FeHF4 (C2/c, monoclinic)
functional: r2SCAN+U+rVV10 shifted to the HSE06 gap
refractive index at long wavelengths: 1.54
electronic permittivity: 2.37
refractive index at 589 nm: 1.56
birefringence at long wavelengths: 0.074
birefringence at 589 nm: 0.078
Abbe number: 40

tetragonal BaTiO3(100)/trigonal La2O3(0001) interface
functional: r2SCAN+rVV10
work of separation: 1.55 J/m²
shortest distance across: 1.85 Å
interface dipole: 0.83 eV

La6In2B (Fm-3m)
functional: r²SCAN
net magnetic moment: 0.17 μB per atom

Ni2Sc3Si4 (C2/m, monoclinic)
functional: SevenNet-l3i5 (machine-learned potential)
lowest optical phonon at the zone centre (negative if imaginary): 106.5 cm⁻¹

Zn2PN3 (Cmc2_1, orthorhombic)
functional: DD-r2SCANH with spin-orbit coupling
excess of the least direct gap over the band gap by DD-r2SCANH: 0.79 eV

ZnRh2Ti (P4/mmm, tetragonal)
functional: r²SCAN
nearest neighbours (Ti–Rh): 2.62 Å
nearest neighbours (Rh–Zn): 2.63 Å

Nb2CuHSe2S2 (Pmma, orthorhombic)
functional: HSE06+D3
theoretical least direct gap: 1.50 eV
theoretical band gap with spin-orbit coupling: 0.75 eV
density: 6.21 g/cm³
energy above competing phases: 46 meV/atom

Nb5Se4 (I4/m, tetragonal)
functional: r²SCAN
theoretical band gap: 0.00 eV
measured: band gap = 0 eV (a metal, no gap)

InYCsSe3 (P2_1/m, monoclinic)
functional: r2SCAN+rVV10
formation energy: -1.52 eV per atom

PaFe2LaO8 (I-4m2, tetragonal)
functional: r2SCAN+U shifted to the HSE06 gap
refractive index at 589 nm (across c): 2.55
refractive index at 589 nm (along c): 2.84

Sr5Ca3Mn5Ti3O24 (P1)
functional: r2SCAN+U
energy above hull: 30 meV/atom
density: 5.09 g/cm³

Nb2ZrHfS8 (C2/m, monoclinic), Zr(Nb)⁰, 24-site supercell
functional: r2SCAN+D3(BJ)
density of states within about 0.4 eV of the Fermi level: 0.330 states/eV per atom

AlPtPd14 (Amm2, orthorhombic)
functional: r²SCAN
site moments (Pt): 0.29 μB

InCu2Y2 (P4/mbm, tetragonal)
functional: r²SCAN
mean phonon frequency (Y): 125 cm-1
mean phonon frequency (Cu): 130 cm-1
mean phonon frequency (In): 93 cm-1

SmBr3 (Cmcm), (021) surface, ending in Br over Sm, from the bulk band edges
functional: HSE
remark: 4f levels left out
surface ionization energy: 7.66 eV

M'-TaYO4 (P2/c, monoclinic)
functional: HSE
formation energy: -3.40 eV per atom
measured: formation enthalpy = -2067 kJ/mol (M' monoclinic, powder, 298 K, oxide melt solution calorimetry with literature oxide enthalpies)

Zn4Pd5Mn (P4/mmm, tetragonal)
functional: r²SCAN
formation energy: -0.58 eV per atom

kesterite Cu2ZnSnSe4 (I-4), Cu vacancy, site 2a at 0 0 0
functional: HSE
transition level above valence band (0/-1): 0.03 eV
transition level below conduction band (0/-1): 0.96 eV

(11-1) Ba3Si2As4 surface (C2/c, monoclinic), Ba-terminated, with As beneath, from the bulk band edges
functional: r2SCAN+rVV10
surface electron affinity: 1.47 eV

Ba6SbPo2I3 (C2/m, monoclinic)
functional: r2SCAN+rVV10
resistivity times mean free path along worst axis: 37.6 ×10⁻¹⁶ Ω m²

C10H11NO4 (P-1)
functional: r2SCAN+rVV10
electrons per atom (filled shells, N 2p): 3.4
band centre from the valence band top (filled shells, N 2p): -6.17 eV

Ni2ZrSc3 (P4/mmm, tetragonal), using the Sc3ZrPd2 cell parameters
functional: HSE
theoretical band gap: 0.00 eV

SrSiP2 (I-42d, tetragonal)
functional: r²SCAN
remark: signs depend on the cell's orientation
ions' part of the Pockels coefficient (r63): -1.69 pm/V
ions' part of the Pockels coefficient (r41): -0.35 pm/V

AlSr2BaO4F (I4/mcm, tetragonal), 300 K
functional: r²SCAN
cubic forces at classical thermal displacements percent of harmonic: 16
four phonon percent of heat carrying phonons scattering: 9
tunnelling percent of conductivity: 9